DFT results

Q: What does r²SCAN+rVV10 give for BaP2 in P21/c?
A: The volume is 26.6 Å³ per atom.

Task: estimate the r²SCAN+rVV10 result for HfIrPtSb2Sc in Pmm2, No. 25.
Answer: volume 20.9 Å³ per atom

Q: What does DFT (r2SCAN) give for As2Mg2Rh5Zn in P4/mbm, No. 127?
A: The volume is 15.2 Å³ per atom.

Task: estimate the DFT (r2SCAN) result for K4W2O6S2·3H2O in C2/c, No. 15.
Answer: volume 16.4 Å³ per atom

Q: What does r²SCAN+rVV10 give for C17H14O3S2 in P-1, No. 2?
A: The volume is 9.8 Å³ per atom.

Q: What does DFT (r2SCAN) give for Mn4TaTi3 in Pmmm, No. 47?
A: The volume is 13.8 Å³ per atom.

Task: estimate the DFT (r2SCAN) result for V2FeNi9 in P4/mmm.
Answer: volume 10.9 Å³ per atom

Task: estimate the DFT (r2SCAN) result for Ca2Ni2Sn in Immm.
Answer: volume 20.6 Å³ per atom

Q: What does r²SCAN+U give for BaAgCuF6 in C2?
A: The volume is 16.2 Å³ per atom.

Task: estimate the r²SCAN+rVV10 result for BrCdHgS in Cmmm, No. 65.
Answer: volume 26.8 Å³ per atom

Q: What does HISS give for CuPd2Sc3 in P-3m1, No. 164?
A: The volume is 17.8 Å³ per atom.

Q: What does r²SCAN+rVV10 give for CuSn2Te3 in R3m, No. 160 (no spin)?
A: The volume is 29.2 Å³ per atom.

Task: estimate the r²SCANh result for PbGa2O5 in Cmcm.
Answer: volume 12.3 Å³ per atom

Task: estimate the DFT (r2SCAN) result for Pd3Si in Pnma, No. 62.
Answer: volume 14.5 Å³ per atom

Q: What does DFT (r2SCAN) give for LiNa2O4V in P-1, No. 2?
A: The volume is 13.5 Å³ per atom.

Task: estimate the PET-OMAD-S (machine-learned potential) result for Ag3Bi6Ni2Pt in R-3, No. 148 (-0.5% biaxial strain in the (0001) plane).
Answer: volume 22.5 Å³ per atom

Task: estimate the DFT-PBEsol result for AgNaIn2Te4 in Amm2.
Answer: volume 34.7 Å³ per atom

Q: What does DFT (r2SCAN) give for CoFe2Ir5 in I4/mmm, No. 139?
A: The volume is 13.4 Å³ per atom.

Task: estimate the DFT (r2SCAN) result for Y2C3 in I-43d.
Answer: volume 14.0 Å³ per atom

Q: What does MACE-MPA-0 (machine-learned potential) give for Al2C4Ti3W3 in P3m1, No. 156 (+0.8% uniaxial strain along [0001])?
A: The volume is 12.3 Å³ per atom.

Q: What does HISS give for AuCoCu in P3m1, No. 156 (+2% biaxial strain in the (11-20) plane)?
A: The volume is 14.9 Å³ per atom.

Task: estimate the r²SCAN+rVV10 result for AuHgKSe2 in P2/c, No. 13.
Answer: volume 28.2 Å³ per atom

Task: estimate the r²SCAN+rVV10 result for Mg(ClO3)2·2H2O in P21/c.
Answer: volume 10.7 Å³ per atom

Task: estimate the DFT (r2SCAN) result for SrMg2PtPb in I4mm.
Answer: volume 25.3 Å³ per atom

Q: What does MACE-MPA-0 (machine-learned potential) give for Ag4Se8Sn3 in R-3m, No. 166 (-0.8% biaxial strain in the (11-20) plane)?
A: The volume is 25.7 Å³ per atom.

Task: estimate the DFT-PBEsol result for Mg4O8SnTi in P-1, No. 2 (-0.5% biaxial strain in the (001) plane).
Answer: volume 12.1 Å³ per atom

Task: estimate the r²SCAN+U result for β-B4NiO7.
Answer: volume 7.5 Å³ per atom

Q: What does DFT-PBEsol give for Co3Ga2V in Cmmm, No. 65?
A: The volume is 11.5 Å³ per atom.

Task: estimate the DFT (r2SCAN) result for Cs2Ni2PaS4 in C2/m.
Answer: volume 23.9 Å³ per atom

Task: estimate the DFT (r2SCAN) result for BCCo2Y in Cmcm, No. 63.
Answer: volume 11.4 Å³ per atom

Task: estimate the DFT (r2SCAN) result for La2RuGa12 in P4/nbm.
Answer: volume 19.6 Å³ per atom

Task: estimate the DFT (r2SCAN) result for anatase hafnium dioxide (at 6 GPa).
Answer: volume 13.4 Å³ per atom
In experiments on HfO2 (P21/c) at ambient pressure, the volume is 11.53 Å³/atom (diffraction).